Computed values

| formula | space group | functional | average volume per atom [Å3/atom] | lab value |
|---|---|---|---|---|
| MnRhZn6 | No. 187 | r²SCAN | 14 | - |
| Zr2Pd3Si | No. 166 | N12 | 16 | - |
| RuCo5 | No. 189 | MACE-MPA-0 (machine-learned potential) | 11 | - |
| K2NaAs2 | No. 15 | r2SCAN+rVV10 | 31 | - |
| C15H8F3NO2 | No. 9 | r2SCAN+rVV10 | 10 | - |
| wurtzite CdS | P63mc | PBEsol | 25 | volume 25.12 Å³/atom (diffraction) |
| La2Rh2GeSi | No. 99 | r²SCAN | 22 | - |
| CsRb3Mg2Sn2 | No. 6 | LDA | 40 | - |
| ScZrTe6 | No. 6 | r2SCAN+D4 | 30 | - |
| SeAs2O6F2 | No. 147 | r2SCAN+D3(BJ) | 14 | - |
| Mg2ZnN2 | No. 73 | r²SCAN | 12 | - |
| LaRhSn3 | No. 107 | revTPSS | 25 | - |